DFT results

DFT-r2SCAN run on RuHoSi (Pnma, no. 62) finished: resistivity times mean free path along worst axis = 29.3 ×10⁻¹⁶ Ω m²
DFT-r2SCAN run on AlMgLa (Imma, no. 74) finished: bulk modulus = 52 GPa
DFT-r2SCAN run on copper silver selenide (Cmcm, no. 63) finished: rms displacement at 298 K (Ag, a) = 0.239 Å, rms displacement at 298 K (Ag, b) = 0.261 Å, rms displacement at 298 K (Ag, c) = 0.157 Å, rms displacement at 298 K (Cu, a) = 0.146 Å, rms displacement at 298 K (Cu, b) = 0.162 Å, rms displacement at 298 K (Cu, c) = 0.174 Å
DFT-r2SCAN run on Zn13Ca (Fm-3c, no. 226) finished: mean on site force constant (Ca) = 35 N/m, mean on site force constant (Zn) = 90 N/m
DFT-r2SCAN run on Zn5Mg2 (Ibam, no. 72) finished: formation energy = -0.07 eV per atom
r²SCAN+rVV10 run on Y3ScTe4 (Cmmm) finished: band centre from the Fermi level (filled shells, Te 5p) = -4.70 eV
DFT-r2SCAN run on Cu6As2PS7 (P1, no. 1), pair in the close arrangement finished: density of states within about 0.4 eV of the Fermi level = 0.290 states/eV per atom
r²SCAN+rVV10 run on C15H15FN2OS (Cc, no. 9) finished: mean Bader charge (C) = 0.17 e, mean Bader charge (H) = 0.12 e, mean Bader charge (O) = -1.26 e, mean Bader charge (N) = -1.31 e, mean Bader charge (S) = 0.17 e, mean Bader charge (F) = -0.69 e
DFT-r2SCAN run on In4Pt4Ba3 (Immm, no. 71) finished: permittivity at 633 nm (ε1) = 2.0, permittivity at 633 nm (ε2) = 15
DFT-r2SCAN run on RbK2LiGe3Si (Pnma), (001) surface finished: surface ionization energy = 2.36 eV
WC run on GaAg6Au5, (001) film, ~12 Å slab cut parallel to the {110} planes of the tetragonal parent structure finished: calculated band gap = 0.00 eV
r²SCAN's bands fitted to HSE06's (with spin-orbit coupling) run on Mg4Se3S (R3m) finished: band gap of the bands used, in HSE06 with spin-orbit coupling = 3.50 eV
DFT-r2SCAN run on Ba2Mg6Au3 (P-62m) finished: nearest neighbours (Mg–Au) = 2.72 Å, nearest neighbours (Ba–Au) = 3.53 Å
DFT-r2SCAN run on GaNbGe(1 1 0) slab (Fdd2, no. 43) finished: work function = 4.42 eV
DFT-r2SCAN run on ordered ZnSn0.5Si0.5P2(1 0 1) slab (I-4, no. 82), outermost layer Zn, subsurface P, from the bulk band edges finished: surface electron affinity = 3.78 eV
perturbation theory (r²SCAN) run on ZrPbS3 (Pnma, no. 62), temperature: 600, bands: hse06, carriers: electrons, doping: 19 finished: electronic permittivity, as AMSET was given it = 10.8
DFT-r2SCAN run on Ni6FeTi (P4/mmm, no. 123) finished: shear modulus = 104 GPa, Young's modulus = 268 GPa
DFT-r2SCAN run on TiAsTe (Immm, no. 71) finished: volume = 20.3 Å³ per atom; vs experimental value: volume = 20.00 Å³/atom (153 K, diffraction)
DFT-r2SCAN run on Y2Rh3PtGa4 (P-4m2) finished: states at the Fermi level = 0.45 per eV per atom
r²SCAN+rVV10 run on cubic LuMg(100)/monoclinic La2Si2O7(011) interface finished: shortest distance across = 2.13 Å, interface dipole = 3.27 eV
r²SCAN+rVV10 run on arsenic telluride (P3_1, no. 144) finished: magnetic moment = 0.00 μB per atom
AMSET without the carriers' screening of phonons (r²SCAN's bands fitted to HSE06's, with spin-orbit coupling) run on YRbTe2 (P6_3/mmc, no. 194) finished: mobility of electrons at 900 K by AMSET = 8 cm²/(V s), peak power factor with electrons at 900 K by AMSET = 12.5 μW/(cm K²), Seebeck coefficient with 10¹⁹ electrons per cm³ at 900 K by AMSET = -471 μV/K, peak figure of merit with electrons at 900 K for an assumed lattice = 0.69, mobility of electrons at 900 K by AMSET along the second-best axis = 9 cm²/(V s), rate at which polar phonons scatter electrons in the pure crystal at 900 K = 402.0 per ps
r²SCAN with HSE06 band edges run on CdLi2SiS4 (Pmn2_1, no. 31), Li_Si, growth conditions most conducive to defect formation finished: formation energy with Fermi level at valence band top (charge +3) = -0.17 eV, formation energy with Fermi level at valence band top (charge +2) = 0.35 eV, formation energy with Fermi level at valence band top (charge +1) = 1.05 eV, formation energy with Fermi level at valence band top (charge 0) = 3.04 eV, formation energy with Fermi level at valence band top (charge -1) = 4.39 eV, formation energy with Fermi level at valence band top (charge -2) = 6.92 eV
revTPSS run on Pt3Ge (I4/mcm, no. 140), under 3 GPa pressure (remark: doubtful: the average over energy may be far from the value at the Fermi level itself, and can even change the other way) finished: density of states within about 0.2 eV of the Fermi level = 0.254 states/eV per atom